We ran PBEsol with the coupling to phonons on YCu₂ in No. 74 and found that its electronic heat capacity coefficient γ_el is 5.51 mJ/(mol K²). As measured, it has a Sommerfeld coefficient of 8.19 mJ/(mol K²) (from 1.5 to 300 K, from the heat capacity, on a polycrystal). We ran PBEsol with the coupling to phonons on MnP-type PtGe and found that its electronic heat capacity coefficient γ_el is 1.55 mJ/(mol K²). In the lab, PtGe (Pnma) shows a Sommerfeld coefficient of 1.39 mJ/(mol K²) (below 6 K, from the heat capacity, on a polycrystal). When rock-salt ScS in Fm-3m is calculated with PBEsol with the coupling to phonons, the electronic heat capacity coefficient γ_el is 4.10 mJ/(mol K²). Experiment gives ScS (Fm-3m) a Sommerfeld coefficient of 5.16 mJ/(mol K²) (below 9 K, from the specific heat, on a polycrystal). We ran PBEsol with the coupling to phonons on hcp Cd in P63/mmc (remark: relaxed again to a c axis 6% shorter than its try's) and found that its electronic heat capacity coefficient γ_el is 0.75 mJ/(mol K²). Experiment gives Cd (P63/mmc) a Sommerfeld coefficient of 0.688 mJ/(mol K²) (from the heat capacity).